TiCrNi14 (space group P4/mmm) was studied in r2SCAN, where its E above hull equals 37 meV atom⁻¹, its cohesive energy E_c equals 4.66 eV atom⁻¹, its DOS(E_F) equals 1.17 per eV per atom, its γ_bare equals 44.3 mJ/(mol K²) and its mass density equals 8.79 g/cc.
Within PBEsol+DMFT, La2Co2ZnCd (space group P-3m1, #164) is found to have an electronic specific-heat coefficient γ of 20.724 mJ/(mol K²).
Within PBEsol+DMFT, Sr2RhFeGe2 (space group P-4m2) (on the lattice of Sr2RhFeSi2) is found to have an electronic specific-heat coefficient γ of 24.516 mJ/(mol K²).
RuPtIn2 (space group P4/mmm) was studied in r2SCAN, where its E above hull equals 154 meV atom⁻¹, its cohesive energy E_c equals 4.50 eV atom⁻¹, its DOS(E_F) equals 0.25 per eV per atom, its γ_bare equals 2.36 mJ/(mol K²), its mass density equals 12.88 g/cc and its SOC-corrected formation energy equals -0.283 eV atom⁻¹.
Within r2SCAN, Zn5Ga (space group Cmmm, #65) is found to have an E above hull of 52 meV atom⁻¹, a cohesive energy E_c of 1.65 eV atom⁻¹, a DOS(E_F) of 0.30 per eV per atom, a γ_bare of 4.26 mJ/(mol K²) and a mass density of 7.40 g/cc.
YAu2Ga3 (space group C2/m, #12) was studied in r2SCAN, where its E above hull equals 40 meV atom⁻¹, its cohesive energy E_c equals 3.79 eV atom⁻¹, its DOS(E_F) equals 0.35 per eV per atom, its γ_bare equals 4.92 mJ/(mol K²), its mass density equals 10 g/cc and its SOC-corrected formation energy equals -0.571 eV atom⁻¹.
GdCuGe24Si32P5H (space group P1, #1) (element: Gd) was studied in a learned potential, harmonic, on a structure that the potential relaxed and DFT didn't, where its edge ratio ν_high/ν_low of the lowest-lying vibrational band gap predicted by an ML potential (1 for a gapless spectrum) equals 1.09, its MLIP zero-point energy E_ZPE equals 53.4 meV atom⁻¹, its S_vib (298 K, MLIP) equals 1536 J/(mol K), its MLIP-predicted mean gadolinium phonon frequency equals 96 1/cm and its √⟨u²⟩ per Cartesian direction for Gd at T = 298 K (machine-learned force field) equals 0.100 angstrom.
Hf3Fe2Co7 (space group R-3m, #166) was studied in r2SCAN, where its E above hull equals 89 meV atom⁻¹, its cohesive energy E_c equals 5.33 eV atom⁻¹, its DOS(E_F) equals 0.99 per eV per atom, its γ_bare equals 28.1 mJ/(mol K²), its mass density equals 11.04 g/cc and its SOC-corrected formation energy equals -0.205 eV atom⁻¹.
Within r2SCAN, L12 Pd3Sn (space group Pm-3m, #221) is found to have a C_V,m at 50 K of 40.8 J/(mol K), a C_V,m at 100 K of 75.6 J/(mol K), a C_V,m at 200 K of 92.8 J/(mol K), a C_V,m at 298 K of 96.4 J/(mol K), a C_V,m at 600 K of 98.8 J/(mol K) and a C_V,m at 1000 K of 99.6 J/(mol K).
Ba3SrNi2As2O12 (space group P-4m2, #115) was studied in PBEsol+DMFT, where its electronic specific-heat coefficient γ equals 20.62 mJ/(mol K²).
Within r²SCAN+rVV10, KEuS2 (space group R-3m, #166) is found to have an E above hull of 20 meV atom⁻¹, a cohesive energy E_c of 4.24 eV atom⁻¹, a DOS(E_F) of 0.66 per eV per atom, a γ_bare of 6.20 mJ/(mol K²) and a mass density of 3.94 g/cc.
NbFe3Ga2 (space group C2/m, #12) was studied in r2SCAN, where its E above hull equals 133 meV atom⁻¹, its cohesive energy E_c equals 4.44 eV atom⁻¹, its DOS(E_F) equals 0.53 per eV per atom, its γ_bare equals 7.44 mJ/(mol K²) and its mass density equals 8.27 g/cc.
MgTiRuIr (space group F-43m, #216) (+2% equibiaxial strain in (111)) was studied in PBEsol+DMFT, where its electronic specific-heat coefficient γ equals 7.332 mJ/(mol K²).
HfFeGa2 (space group Pnma, #62) was studied in r2SCAN, where its E above hull equals 3 meV atom⁻¹, its cohesive energy E_c equals 4.58 eV atom⁻¹, its DOS(E_F) equals 0.45 per eV per atom, its γ_bare equals 4.24 mJ/(mol K²), its mass density equals 10.09 g/cc and its SOC-corrected formation energy equals -0.404 eV atom⁻¹.
Mg5PdIn2 (space group I4/mmm, #139) was studied in r2SCAN, where its E above hull equals 77 meV atom⁻¹, its cohesive energy E_c equals 2.41 eV atom⁻¹, its DOS(E_F) equals 0.35 per eV per atom, its γ_bare equals 6.56 mJ/(mol K²) and its mass density equals 4.66 g/cc.
Within r2SCAN, Mg3Cu4Zn2 (space group C2/m, #12) is found to have an E above hull of 0.0 meV atom⁻¹, a cohesive energy E_c of 2.81 eV atom⁻¹, a DOS(E_F) of 0.36 per eV per atom, a γ_bare of 7.56 mJ/(mol K²) and a mass density of 5.80 g/cc.
Within r2SCAN, Ag13Au3 (space group Amm2, #38) is found to have an E above hull of 6 meV atom⁻¹, a cohesive energy E_c of 3.01 eV atom⁻¹, a DOS(E_F) of 0.24 per eV per atom, a γ_bare of 9.0 mJ/(mol K²), a mass density of 11.94 g/cc and a SOC-corrected formation energy of -0.038 eV atom⁻¹.
Within r²SCAN+U, BaFeSn2F8 (space group P-1) is found to have a vibrational entropy at 50 K of 47 J/(mol K), a vibrational entropy at 100 K of 134 J/(mol K), a vibrational entropy at 200 K of 281 J/(mol K), a vibrational entropy at 298 K of 384 J/(mol K), a vibrational entropy at 600 K of 583 J/(mol K) and a vibrational entropy at 1000 K of 733 J/(mol K).
SrCa2PdN (space group P4/mmm, #123) was studied in r2SCAN, where its E above hull equals 108 meV atom⁻¹, its cohesive energy E_c equals 3.64 eV atom⁻¹, its DOS(E_F) equals 0.42 per eV per atom, its γ_bare equals 5.00 mJ/(mol K²) and its mass density equals 4.07 g/cc.
Within r2SCAN, Ti3Pd2In3 (space group Immm) is found to have an E above hull of 24 meV atom⁻¹, a cohesive energy E_c of 4.11 eV atom⁻¹, a DOS(E_F) of 0.46 per eV per atom, a γ_bare of 8.64 mJ/(mol K²) and a mass density of 8.12 g/cc.
Within r2SCAN, TaNiPdPt (space group I-4m2) is found to have an E above hull of 26 meV atom⁻¹, a cohesive energy E_c of 6.15 eV atom⁻¹, a DOS(E_F) of 0.37 per eV per atom, a γ_bare of 3.48 mJ/(mol K²), a mass density of 15.67 g/cc and a SOC-corrected formation energy of -0.550 eV atom⁻¹.
PdZrMoSe6 (space group P3m1, #156) was studied in PBEsol+DMFT, where its electronic specific-heat coefficient γ equals 3.969 mJ/(mol K²).
Within r2SCAN, CaPdGa (space group Pnma, #62) is found to have an E above hull of 0.0 meV atom⁻¹, a cohesive energy E_c of 3.78 eV atom⁻¹, a DOS(E_F) of 0.57 per eV per atom, a γ_bare of 3.99 mJ/(mol K²) and a mass density of 5.96 g/cc.
Within r2SCAN, AgZnSn (space group I4/mmm) is found to have an E above hull of 106 meV atom⁻¹, a cohesive energy E_c of 2.46 eV atom⁻¹, a DOS(E_F) of 0.26 per eV per atom, a γ_bare of 1.86 mJ/(mol K²), a mass density of 8.17 g/cc and a SOC-corrected formation energy of 0.075 eV atom⁻¹.
Sc3AlC4 (space group Immm, #71) was studied in a learned potential, harmonic, at constant volume, without any electrons' part, on a structure that the potential relaxed and DFT didn't, where its harmonic vibrational heat capacity at T = 298 K using a machine-learning force field (MLFF) equals 143.2 J/(mol K).
Ti4InAl (space group C2/m, #12) was studied in r2SCAN, where its E above hull equals 39 meV atom⁻¹, its cohesive energy E_c equals 4.37 eV atom⁻¹, its DOS(E_F) equals 0.44 per eV per atom, its γ_bare equals 6.24 mJ/(mol K²) and its mass density equals 5.25 g/cc.
NiGe (nickel monogermanide) (space group P213, #198) was studied in PBEsol+DMFT, where its electronic specific-heat coefficient γ equals 1.168 mJ/(mol K²).
Measurements on GaN (P63mc) find a linear thermal expansion coefficient of 5.6 10⁻⁶/K, a heat capacity of 36 J/(mol K) and a standard entropy of 36.5 J/(mol K) (powder, 298 K, heat-capacity calorimetry). Within PBEsol, zinc-blende gallium mononitride (GaN) (space group F-43m, #216) is found to have an average linear thermal expansion coefficient at 300 K of 3.869 ppm/°C, a mean Gruneisen parameter ⟨γ⟩ (300 K) of 0.843, a constant-pressure heat capacity at 300 K of 35.60 J/(mol K) and a 298.15 K entropy of 32.90 J/(mol K).
Within r2SCAN, Y2RhSi3 (space group Fmmm, #69) is found to have an E above hull of 5 meV atom⁻¹, a cohesive energy E_c of 5.61 eV atom⁻¹, a DOS(E_F) of 0.22 per eV per atom, a γ_bare of 3.06 mJ/(mol K²) and a mass density of 5.24 g/cc.
The (111) facet of Co (cobalt metal) (space group Fm-3m, #225) (6.0 Å thick) was studied in PBEsol+DMFT, where its electronic specific-heat coefficient γ equals 15.72 mJ/(mol K²).
Eu2YbTaO6 (space group C2/m, #12) was studied in r2SCAN, where its E above hull equals 18 meV atom⁻¹, its cohesive energy E_c equals 6.53 eV atom⁻¹, its DOS(E_F) equals 1.17 per eV per atom, its γ_bare equals 27.6 mJ/(mol K²), its mass density equals 9.05 g/cc and its SOC-corrected formation energy equals -3.398 eV atom⁻¹.
La7Fe2Bi3 (space group Cmmm) was studied in r²SCAN+rVV10, where its E above hull equals 157 meV atom⁻¹, its cohesive energy E_c equals 4.47 eV atom⁻¹, its DOS(E_F) equals 0.50 per eV per atom, its γ_bare equals 14.0 mJ/(mol K²), its mass density equals 8.08 g/cc and its SOC-corrected formation energy equals -0.523 eV atom⁻¹.